Simulation summary

With GGA-PBEsol, we obtain for Cu in Fm-3m a V/N of 11.3 Å³ per atom. Measurements on Cu (Fm-3m) find a volume of 11.81 Å³/atom (diffraction).

Calculations on Al2I3Br3 in P31m, #157 with rev-vdW-DF2 yield a calculated band-gap energy of 2.09 eV.